First-principles data

TaNi2Te2Se in P2_1/m was studied in r²SCAN+rVV10, where its energy above hull equals 6 meV/atom, its cohesive energy equals 4.78 eV/atom, its states at Fermi level equals 0.35 per eV per atom, its unenhanced Sommerfeld coefficient equals 4.98 mJ/(mol K²), its density equals 7.91 g/cm³ and its formation energy with spin-orbit coupling equals -0.463 eV/atom.

Within r²SCAN+rVV10, LiAgSn2Se4 in Fmm2 is found to have an energy above hull of 72 meV/atom, a cohesive energy of 3.34 eV/atom, a states at Fermi level of 0.15 per eV per atom, an unenhanced Sommerfeld coefficient of 2.88 mJ/(mol K²), a density of 5.36 g/cm³ and a formation energy with spin-orbit coupling of -0.517 eV/atom.

Within DFT (r2SCAN), U2Ni21B6 in Fm-3m is found to have an energy above hull of 0.0 meV/atom, a cohesive energy of 5.33 eV/atom, a states at Fermi level of 0.77 per eV per atom, an unenhanced Sommerfeld coefficient of 52.8 mJ/(mol K²), a density of 10.04 g/cm³ and a formation energy with spin-orbit coupling of -0.321 eV/atom.

CsCoFe2Cl8 in P-1 was studied in r²SCAN+U+rVV10, where its energy above hull equals 94 meV/atom, its states at Fermi level equals 0.64 per eV per atom, its unenhanced Sommerfeld coefficient equals 18.1 mJ/(mol K²) and its density equals 2.98 g/cm³.

Ca5Au2Bi in I4/mcm was studied in DFT (r2SCAN), where its energy above hull equals 19 meV/atom, its cohesive energy equals 3.24 eV/atom, its states at Fermi level equals 0.50 per eV per atom, its unenhanced Sommerfeld coefficient equals 9.44 mJ/(mol K²), its density equals 5.64 g/cm³ and its formation energy with spin-orbit coupling equals -0.804 eV/atom.

Mn3Ir in Cmcm was studied in DFT (r2SCAN), where its energy above hull equals 9 meV/atom, its cohesive energy equals 4.56 eV/atom, its states at Fermi level equals 0.43 per eV per atom, its unenhanced Sommerfeld coefficient equals 4.04 mJ/(mol K²), its density equals 10.56 g/cm³ and its formation energy with spin-orbit coupling equals -0.348 eV/atom. Measurements on Mn3Ir (L12 (AuCu3 type), Pm-3m) find a density of 11070 kg/m³.

ordered Hf0.5Zr0.5Si2 in Amm2 was studied in DFT (r2SCAN), where its energy above hull equals 4 meV/atom, its cohesive energy equals 5.73 eV/atom, its states at Fermi level equals 0.21 per eV per atom, its unenhanced Sommerfeld coefficient equals 1.50 mJ/(mol K²), its density equals 6.42 g/cm³ and its formation energy with spin-orbit coupling equals -0.609 eV/atom.

BaPtSb in P-6m2 was studied in r²SCAN+rVV10, where its energy above hull equals 0.0 meV/atom, its cohesive energy equals 4.79 eV/atom, its states at Fermi level equals 0.60 per eV per atom, its unenhanced Sommerfeld coefficient equals 4.26 mJ/(mol K²), its density equals 8.57 g/cm³ and its formation energy with spin-orbit coupling equals -1.042 eV/atom. In experiments on it, the Sommerfeld coefficient is 6.87 mJ/(mol K²) (by heat capacity, on single crystals).

Within DFT (r2SCAN), Sr3Ag4Ga4 in Immm is found to have an energy above hull of 54 meV/atom, a cohesive energy of 2.93 eV/atom, a states at Fermi level of 0.48 per eV per atom, an unenhanced Sommerfeld coefficient of 12.4 mJ/(mol K²) and a density of 6.05 g/cm³.

Hf2TiTe6 in C2/m was studied in r²SCAN+rVV10, where its energy above hull equals 21 meV/atom, its cohesive energy equals 4.61 eV/atom, its states at Fermi level equals 0.27 per eV per atom, its unenhanced Sommerfeld coefficient equals 5.67 mJ/(mol K²), its density equals 7.06 g/cm³ and its formation energy with spin-orbit coupling equals -0.907 eV/atom.

LaIrAl4Si2 in P4/mmm was studied in DFT (r2SCAN), where its energy above hull equals 0.0 meV/atom, its cohesive energy equals 5.06 eV/atom, its states at Fermi level equals 0.28 per eV per atom, its unenhanced Sommerfeld coefficient equals 5.28 mJ/(mol K²), its density equals 5.62 g/cm³ and its formation energy with spin-orbit coupling equals -0.714 eV/atom.

ReIr2 in Cmcm was studied in DFT (r2SCAN), where its energy above hull equals 0.0 meV/atom, its cohesive energy equals 7.51 eV/atom, its states at Fermi level equals 0.51 per eV per atom, its unenhanced Sommerfeld coefficient equals 3.60 mJ/(mol K²), its density equals 22.16 g/cm³ and its formation energy with spin-orbit coupling equals -0.231 eV/atom.

Within DFT (r2SCAN), LaCo12B6 in R-3m is found to have an energy above hull of 0.0 meV/atom, a cohesive energy of 5.39 eV/atom, a states at Fermi level of 0.53 per eV per atom, an unenhanced Sommerfeld coefficient of 23.9 mJ/(mol K²) and a density of 7.97 g/cm³.

Within DFT (r2SCAN), Ir2AuIn4 in R-3m is found to have an energy above hull of 61 meV/atom, a cohesive energy of 4.10 eV/atom, a states at Fermi level of 0.44 per eV per atom, an unenhanced Sommerfeld coefficient of 7.28 mJ/(mol K²), a density of 11.51 g/cm³ and a formation energy with spin-orbit coupling of -0.201 eV/atom.

Sr2Zn5Si3 in P4mm was studied in DFT (r2SCAN), where its energy above hull equals 4 meV/atom, its cohesive energy equals 2.85 eV/atom, its states at Fermi level equals 0.25 per eV per atom, its unenhanced Sommerfeld coefficient equals 5.9 mJ/(mol K²) and its density equals 5.10 g/cm³.

Ta2RhPt6 in C2/m was studied in DFT (r2SCAN), where its energy above hull equals 35 meV/atom, its cohesive energy equals 6.82 eV/atom, its states at Fermi level equals 0.47 per eV per atom, its unenhanced Sommerfeld coefficient equals 9.99 mJ/(mol K²), its density equals 19.51 g/cm³ and its formation energy with spin-orbit coupling equals -0.646 eV/atom.

FePd2Pt8 in C2/m was studied in DFT (r2SCAN), where its energy above hull equals 6 meV/atom, its cohesive energy equals 5.44 eV/atom, its states at Fermi level equals 1.00 per eV per atom, its unenhanced Sommerfeld coefficient equals 25.9 mJ/(mol K²), its density equals 18.41 g/cm³ and its formation energy with spin-orbit coupling equals -0.131 eV/atom.

Within r²SCAN+rVV10, La2YBi3 in Immm is found to have an energy above hull of 14 meV/atom, a cohesive energy of 4.64 eV/atom, a states at Fermi level of 0.10 per eV per atom, an unenhanced Sommerfeld coefficient of 1.38 mJ/(mol K²), a density of 7.94 g/cm³ and a formation energy with spin-orbit coupling of -1.226 eV/atom.

ordered AgTe0.5Se0.5 in P1 was studied in r²SCAN+rVV10, where its energy above hull equals 96 meV/atom, its cohesive energy equals 2.88 eV/atom, its states at Fermi level equals 0.53 per eV per atom, its unenhanced Sommerfeld coefficient equals 2.48 mJ/(mol K²), its density equals 6.74 g/cm³ and its formation energy with spin-orbit coupling equals 0.004 eV/atom.

Within r²SCAN+rVV10, NiPS4 in C2/m is found to have an energy above hull of 94 meV/atom, a cohesive energy of 3.72 eV/atom, a states at Fermi level of 0.23 per eV per atom, an unenhanced Sommerfeld coefficient of 3.30 mJ/(mol K²) and a density of 3.47 g/cm³.

Within DFT (r2SCAN), Y3Rh4Ge4 in Immm is found to have an energy above hull of 40 meV/atom, a cohesive energy of 5.48 eV/atom, a states at Fermi level of 0.48 per eV per atom, an unenhanced Sommerfeld coefficient of 12.5 mJ/(mol K²) and a density of 8.15 g/cm³.

Ni3Zn2P in R-3m was studied in DFT (r2SCAN), where its energy above hull equals 45 meV/atom, its cohesive energy equals 3.71 eV/atom, its states at Fermi level equals 0.55 per eV per atom, its unenhanced Sommerfeld coefficient equals 7.86 mJ/(mol K²) and its density equals 7.92 g/cm³.

Within DFT (r2SCAN), Cu6TiNbSe8 in P-42m is found to have an energy above hull of 2 meV/atom, a cohesive energy of 4.04 eV/atom, a states at Fermi level of 0.65 per eV per atom, an unenhanced Sommerfeld coefficient of 24.6 mJ/(mol K²) and a density of 5.30 g/cm³.

Within DFT (r2SCAN), Eu2OCl3 in C2/m is found to have an energy above hull of 12 meV/atom, a cohesive energy of 4.70 eV/atom, a states at Fermi level of 1.58 per eV per atom, an unenhanced Sommerfeld coefficient of 22.38 mJ/(mol K²) and a density of 4.79 g/cm³.

BaW6O18 in C2/m was studied in r²SCAN+U, where its energy above hull equals 1 meV/atom, its states at Fermi level equals 0.11 per eV per atom, its unenhanced Sommerfeld coefficient equals 6.8 mJ/(mol K²), its density equals 7.52 g/cm³ and its states at Fermi level with spin-orbit coupling equals 0.14 per eV per atom.

Within DFT (r2SCAN), Mn3Pt12Ag in P4/mmm is found to have an energy above hull of 16 meV/atom, a cohesive energy of 5.43 eV/atom, a states at Fermi level of 0.78 per eV per atom, an unenhanced Sommerfeld coefficient of 29.4 mJ/(mol K²), a density of 17.94 g/cm³ and a formation energy with spin-orbit coupling of -0.363 eV/atom.

Cr3Si in Pm-3n was studied in DFT (r2SCAN), where its energy above hull equals 0.0 meV/atom, its cohesive energy equals 3.94 eV/atom, its states at Fermi level equals 0.58 per eV per atom, its unenhanced Sommerfeld coefficient equals 5.44 mJ/(mol K²) and its density equals 6.67 g/cm³. In the lab, it shows a density of 6.45 g/cm³.

Within r²SCAN+rVV10, Cs2NaGeAs2 in Ibam is found to have an energy above hull of 63 meV/atom, a cohesive energy of 2.63 eV/atom, a states at Fermi level of 0.27 per eV per atom, an unenhanced Sommerfeld coefficient of 3.84 mJ/(mol K²) and a density of 4.51 g/cm³.

ZrIrIn5 in P4/mmm was studied in DFT (r2SCAN), where its energy above hull equals 34 meV/atom, its cohesive energy equals 3.86 eV/atom, its states at Fermi level equals 0.42 per eV per atom, its unenhanced Sommerfeld coefficient equals 6.93 mJ/(mol K²), its density equals 9.32 g/cm³ and its formation energy with spin-orbit coupling equals -0.314 eV/atom.

Within DFT (r2SCAN), Mg3Ga7 in C2/m is found to have an energy above hull of 87 meV/atom, a cohesive energy of 2.55 eV/atom, a states at Fermi level of 0.33 per eV per atom, an unenhanced Sommerfeld coefficient of 7.8 mJ/(mol K²) and a density of 5.18 g/cm³.

Within r²SCAN+rVV10, Ba6Bi3O in Cmc21 is found to have an energy above hull of 120 meV/atom, a cohesive energy of 3.78 eV/atom, a states at Fermi level of 0.28 per eV per atom, an unenhanced Sommerfeld coefficient of 6.7 mJ/(mol K²), a density of 5.37 g/cm³ and a formation energy with spin-orbit coupling of -1.391 eV/atom.

Within r²SCAN+rVV10, Eu3In2P4 in Pnnm is found to have an energy above hull of 0.0 meV/atom, a cohesive energy of 4.02 eV/atom, a states at Fermi level of 0.14 per eV per atom, an unenhanced Sommerfeld coefficient of 2.97 mJ/(mol K²) and a density of 6.03 g/cm³. When Eu3In2P4 (Pnnm) is measured, the density is 5.836 g/cm³ (orthorhombic, 90 K, calculated from X-ray cell).